We ran DFT-LDA on a sheet of CrCl3 and found that its ionization energy is 6.7 eV.
We ran optB88-vdW on rock-salt SrSe (Fm-3m, cubic) (biaxially strained by -3.6% in the (001) plane) and found that its energy relative to the unstrained cell is 33.72 meV/atom and its mean in-plane stress, positive in tension is -5.326 GPa.
When Re2Be2C3 (P6_3/mmc, hexagonal) is calculated with r2SCAN meta-GGA, the volume is 9 Å³/atom.
We ran HSE06 hybrid DFT on BiBO3 (Cc) and found that its computed least direct gap is 4.82 eV.
We ran r2SCAN meta-GGA on Li3Ni4CrO8 (C2/m, monoclinic) and found that its computed band gap is 0.0 eV.
We ran r²SCAN+D4 on MoO3-II (P21/m) and found that its formation energy is -2.1 eV/atom. Measurements on MoO3 (molybdite, Pnma) find a formation enthalpy of -745.2 kJ/mol (298 K).
When geikielite (MgTiO3) (R-3, rhombohedral) (external pressure of 2.5 GPa) is calculated with PET-OMAD-S (machine-learned potential), the volume is 10 Å³/atom. In the lab, MgTiO3 (R-3) at ambient pressure shows a volume of 10.26 Å³/atom (diffraction).
When Rb6K3Rh2O9 (P1) is calculated with r2SCAN meta-GGA (remark: the magnetic order is undecided), the largest atomic moment is 1.30 μB, the magnetisation is 0.00 T, the size of the spin polarisation at Fermi level is 0.0 % and the lead of parallel spins over the best other order is -2 meV per magnetic atom.
We ran r2SCAN meta-GGA on ThAl (Cmcm, orthorhombic) (remark: the magnetic order is undecided) and found that its largest atomic moment is 0.16 μB, its magnetisation is 0.10 T, its size of the spin polarisation at Fermi level is 22 % and its lead of parallel spins over the best other order is 9 meV per magnetic atom.
We ran r2SCAN meta-GGA on Fe3Pd (Fm-3m, cubic) and found that its net magnetic moment is 2.3 μB/atom.
We ran r²SCAN+rVV10 on CdTeO3 (Pnma) and found that its density is 6.81 g/cm³ and its cohesive energy is 3.76 eV/atom. Measurements on CdTeO3 (cubic) find a density of 5.99 g/cm³.
When NiPdZn2 (I4/mmm) is calculated with DFT (PBEsol), the density is 9.70 g/cm³ and the states at Fermi level is 0.25 per eV per atom.